{"compound": "Ag2HgGeSe3S", "space_group": "Cm", "method": "r²SCAN+rVV10", "crystal density [g/cm³]": 6.30, "energy above the convex hull of competing phases [meV/atom]": 24, "cohesive energy Ec [eV per atom]": 3.02}
{"compound": "TiWCu2Rh2", "space_group": "#44", "method": "DFT (PBEsol)", "N(E) within ~0.2 eV of EF [states/eV per atom]": 0.989}
{"compound": "cobalt digermanide", "space_group": "#64", "system": "+0.75% biaxial strain parallel to (001)", "method": "DFT (r2SCAN)", "min. optical phonon freq. at Γ (imag. as negative) [1/cm]": 115.2}
{"compound": "gallium antimonide-I", "system": "point defect Fe_i", "method": "r²SCAN+rVV10 with HSE06 band edges", "remark": "further charges may be stable", "(+/0) level relative to the valence band maximum [eV]": 0.64, "(+/0) level's depth below the conduction band minimum [eV]": 0.24}
{"compound": "MnPt14Cu", "space_group": "#123", "method": "DFT (r2SCAN)", "Mn-3d N(EF) per eV per Mn atom": 0.28, "Pt-5d N(EF) per eV per Pt atom": 1.23, "Cu-3d N(EF) per eV per Cu atom": 0.33}
{"compound": "Tb2SiCl2", "space_group": "P-3m1", "system": "Cl vacancy", "method": "r²SCAN+rVV10 with HSE06 band edges", "remark": "4f levels left out", "(+/0) level relative to the valence band maximum [eV]": 0.18, "(+/0) level's depth below the conduction band minimum [eV]": 0.01}
{"compound": "CuAu2F8", "space_group": "#2", "method": "r²SCAN+rVV10", "energy above the hull (EAH) [meV/atom]": 15, "cohesive energy Ec [eV per atom]": 3.08, "crystal density [g/cm³]": 6.97, "ΔHf (incl. SOC) [eV per atom]": -1.387}
{"compound": "Pt6CuZn5", "space_group": "#71", "method": "DFT (r2SCAN)", "lightness in the CIE L*a*b* color space": 80, "CIELAB red-green coordinate a*": 0.00, "b*": 4, "CIELAB chroma C*": 4}
{"compound": "Ba2CuIn4Ga3", "space_group": "P-4m2", "method": "DFT (r2SCAN)", "electric field gradient (EFG) Vzz at barium nuclei [×10²¹ V/m²]": -3.73, "asymmetry parameter η of the Ba EFG tensor": 0.77, "Ba NQCC (absolute value) [MHz]": 21.3, "highest NQR transition frequency for Ba [MHz]": 11.7, "electric field gradient (EFG) Vzz at copper nuclei [×10²¹ V/m²]": -2.09, "asymmetry parameter η of the Cu EFG tensor": 0.00}
{"compound": "CuAu-ordered InGaP2", "space_group": "P-4m2", "system": "neutral In vacancy, In-rich", "method": "DFT (r2SCAN)", "unrelaxed defect formation energy [eV]": 4.68}
{"compound": "Ba3Pd2Ga2", "space_group": "Immm", "method": "DFT (r2SCAN)", "Ga NQCC (absolute value) [MHz]": 13.7, "highest NQR transition frequency for Ga [MHz]": 7.28}
{"compound": "Mo2NCl8", "space_group": "#13", "method": "r²SCAN+U+rVV10", "magnetic moment [μB/atom]": 0.0}
{"compound": "VB on AlGaN2(0001)", "method": "DFT (r2SCAN)", "interface energy [J m-2]": 2.44}
{"compound": "titanium dibromide", "space_group": "#186", "method": "r²SCAN+U+rVV10 shifted to the HSE06 gap", "static refractive index n(0)": 1.98, "high-frequency dielectric constant": 3.92, "index of refraction at 589 nm": 2.06, "double refraction at long wavelengths": 0.114, "Δn(589 nm)": 0.181, "νd": 11}
{"compound": "PdAsSe4", "space_group": "P2/m", "method": "r²SCAN+rVV10", "volume-normalized absorption cross section of a small nanosphere in water (400–700 nm) [μm²/μm³]": 11, "volume-normalized absorption cross section of a small nanosphere in water (700–1350 nm) [μm²/μm³]": 4.6}
{"compound": "ordered Mg0.5Hg0.5S", "space_group": "#8", "system": "valence-band holes", "method": "r²SCAN + spin-orbit coupling", "thermopower S with 1e+18 carriers/cm³ at room temperature [μV/K]": 543, "thermopower S with 1e+19 carriers/cm³ at room temperature [μV/K]": 346, "thermopower S with 1e+20 carriers/cm³ at room temperature [μV/K]": 166, "thermopower S with 1e+21 carriers/cm³ at room temperature [μV/K]": 70}
{"compound": "Bi4V2O11", "space_group": "#1", "method": "DFT (r2SCAN)", "density-of-states mass of conduction electrons [m0]": 7.5, "effective density of states at the conduction band edge at room temperature [cm^-3]": 5.1e+20, "energy separation between the two lowest conduction bands [eV]": 0.05, "valence-band hole effective mass [m0]": 5.6, "hole density-of-states effective mass [m0]": 5.6, "effective valence band density of states (300 K) [cm^-3]": 3.4e+20}
{"compound": "B2 VRu", "space_group": "#221", "method": "TM", "volume [Å³/atom]": 13, "measured": "volume = 13.50 Å³/atom (diffraction)"}
{"compound": "C8H6BrN", "space_group": "#2", "method": "r²SCAN+rVV10", "effective mass of electrons [m0]": 3.50}
{"compound": "ordered Zr0.5Ti0.5In", "space_group": "#123", "method": "DFT (r2SCAN)", "interband imaginary permittivity ε″ at 3 eV": 15, "interband imaginary permittivity ε″ at 5 eV": 12}
{"compound": "Ca4Pd3", "space_group": "C2/m", "method": "DFT (r2SCAN)", "volume-normalized absorption cross section of a small nanosphere in water (400–700 nm) [μm²/μm³]": 39, "volume-normalized absorption cross section of a small nanosphere in water (700–1350 nm) [μm²/μm³]": 7.2}
{"compound": "Cs2InCrCl6", "space_group": "#225", "system": "in the Cs2InCrBr6 lattice", "method": "MVS", "largest local magnetic moment (spin contribution) [μB]": 3.058}
{"compound": "Mg3MoP4", "space_group": "#31", "system": "-1% [100] uniaxial strain", "method": "B1WC", "calculated E_gap [eV]": 1.5}
{"compound": "orthorhombic NaTaO3", "space_group": "Pnma", "method": "DFT (r2SCAN)", "remark": "without LO-TO splitting", "highest-frequency Γ mode without LO–TO splitting [1/cm]": 949}